Simulation summary

LDA run on InCl [Cmcm, #63] finished: average volume per atom = 25.6 Å³ per atom [experimental value: InCl (P213): volume 29.56 Å³/atom (diffraction)]
r2SCAN+rVV10 run on Cs5I3Br2 [C2/m, #12] finished: average volume per atom = 52.4 Å³ per atom
PET-MAD-S 1.6 (machine-learned potential) run on VNbWRu3 [P4mm] finished: average volume per atom = 14.7 Å³ per atom
optB88-vdW run on BaTlO3 [Pm-3m, #221] finished: average volume per atom = 16.8 Å³ per atom
r2SCAN run on LaGd2Mg3Ir2Pt [Amm2, #38] finished: average volume per atom = 21.5 Å³ per atom
r2SCAN run on h-ZrRuAs finished: average volume per atom = 16.4 Å³ per atom
r2SCAN run on CuAu4In4 [I-42m] finished: average volume per atom = 21.8 Å³ per atom
r2SCAN run on Er6Ni12Al18N [Cmmm, #65], nonmagnetic calculation finished: average volume per atom = 15.1 Å³ per atom
r2SCAN+U run on Ca4MgGa8O17 [P1, #1], nonmagnetic calculation finished: average volume per atom = 11.4 Å³ per atom
r2SCAN+rVV10 run on Au2SeS [Cm, #8] finished: average volume per atom = 22.5 Å³ per atom
r2SCAN run on BaFeN [Cmcm, #63] finished: average volume per atom = 22.8 Å³ per atom
r2SCAN run on NiRh5Ir6 [Immm, #71] finished: average volume per atom = 13.7 Å³ per atom
r2SCAN+D3(BJ) run on Ge2SSe3 [Cm, #8] finished: average volume per atom = 28.5 Å³ per atom
r2SCAN run on CeRuB2 [Pnma] finished: average volume per atom = 12.8 Å³ per atom
r2SCAN run on KMgAlF6 [Imma] finished: average volume per atom = 13.6 Å³ per atom
r2SCAN+rVV10 run on RhNbF8 [P2_1/c, #14] finished: average volume per atom = 13.7 Å³ per atom
HSE06 run on TiNbCuAl3 [R3m, #160] finished: average volume per atom = 15.1 Å³ per atom
r2SCAN+rVV10 run on HfMoSn2Se8 [C2/m, #12], -1.5% biaxial strain parallel to (010) finished: average volume per atom = 24.5 Å³ per atom
r2SCAN+rVV10 run on ThBiSb [I4/mmm, #139] finished: average volume per atom = 30.8 Å³ per atom
r2SCAN run on Y2Zn2Al [Cmmm] finished: average volume per atom = 21.3 Å³ per atom
PET-OMat-S (machine-learned potential) run on CdMgSTe [I-4m2, #119], at 6 GPa finished: average volume per atom = 21.8 Å³ per atom
LDA run on ZrNb2N [P4/nmm, #129] finished: average volume per atom = 14.8 Å³ per atom
PBE0-1/3+SOC run on MgZn4Te5 [I-4m2, #119] finished: average volume per atom = 29.7 Å³ per atom
HSE06+D3 run on COS [R3m, #160], at 8 GPa finished: average volume per atom = 14.8 Å³ per atom